YbCrSb3 (Pbcm, Z = 4, 295 K, diffraction) by measurement -> unit-cell volume 478 Å³
RuO2 (P42/mnm, Z = 2) by measurement -> unit-cell volume 63 Å³
MnS (F-43m, Z = 4, diffraction) by measurement -> unit-cell volume 176 Å³
K3H6C2PO8 (P-1, Z = 2, 296 K, diffraction) by measurement -> unit-cell volume 494 Å³
RbBO2 (R-3c, hexagonal axes, Z = 18, 293 K, diffraction) by measurement -> unit-cell volume 1160 Å³
Eu2Ta2O7 (Cmcm, 44 atoms per cell, diffraction) by measurement -> unit-cell volume 611 Å³
LiCd (B32, Fd-3m, Z = 8) by measurement -> unit-cell volume 303 Å³
ThCu3Mn4O12 (cubic perovskite-like, Im-3, 40 atoms per cell, X-ray powder diffraction) by measurement -> unit-cell volume 398 Å³
LiAlO2 (gamma, tetragonal, P41212, 16 atoms per cell, 345 K, powder neutron diffraction) by measurement -> unit-cell volume 167 Å³
CoAl2O4 (spinel, Fd-3m, 56 atoms per cell, 8% Co on B site, X-ray diffraction) by measurement -> unit-cell volume 533 Å³
Pr3Si2 (P4/mbm, Z = 2) by measurement -> unit-cell volume 263 Å³
BaH4C4O6 (P21/c, 60 atoms per cell, 298 K, diffraction) by measurement -> unit-cell volume 610 Å³
RhP3 (skutterudite, Im-3, 32 atoms per cell, 298 K) by measurement -> unit-cell volume 511 Å³
MgGaMo4O7 (Imma, 52 atoms per cell, diffraction) by measurement -> unit-cell volume 571 Å³
LiVS2 (filled CdI2 type, P-3m1, 4 atoms per cell, 293 K) by measurement -> unit-cell volume 61 Å³
Nd4S3N2 (Pnnm, Z = 2, single crystal, single-crystal X-ray diffraction) by measurement -> unit-cell volume 388 Å³